Computed values

defect chalcopyrite CdAl2Te4 (space group I-4) was studied in r²SCAN and r²SCAN+rVV10, where its static dielectric constant equals 9.6. Within r²SCAN+rVV10 with HSE06 band edges, the point defect N_{Se} in KCu2NbSe4 (space group Ama2) (site 4b at 0.25 0.5 0.5, in the growth that favours it most) is found to have a formation energy with Fermi level in mid gap of 2.01 eV. Within r²SCAN+rVV10 with HSE06 band edges, R-3m RbNdO2(10-14) on F-43m BP(110) (remark: 4f levels left out) is found to have a valence offset (film less substrate) of -0.00108 eV and a conduction offset (film less substrate) of 2.84 eV. Within r²SCAN, NbBO4 (space group I4_1/amd) (at 300 K) is found to have a lattice thermal conductivity (a) of 35 W/(m K), a lattice thermal conductivity (b) of 35 W/(m K) and a lattice thermal conductivity (c) of 46 W/(m K). Within optB88-vdW, Hf2TiSe3S3 (space group P1) (remark: doubtful) is found to have an electron effective mass of 0.58 electron masses. Interstitial As in Ca3AsCl3 (space group Pm-3m) was studied in r²SCAN+rVV10 with HSE06 band edges, where its transition level above valence band (+1/-1) equals 0.51 eV, its transition level below conduction band (+1/-1) equals 2.22 eV, its transition level above valence band (-1/-2) equals 1.88 eV, its transition level below conduction band (-1/-2) equals 0.85 eV, its transition level above valence band (-2/-3) equals 2.15 eV and its transition level below conduction band (-2/-3) equals 0.57 eV. BiInS3 (space group P2_1/m) was studied in HSE06, where its calculated band gap equals 1.98 eV. Measurements on BiInS3 (Pnma) find a band gap of 1.3 eV (film, 500 nm, optical absorption). Within r²SCAN, Ra5HO4 (space group C2/m) is found to have a resistivity times mean free path along worst axis of 46.0 ×10⁻¹⁶ Ω m².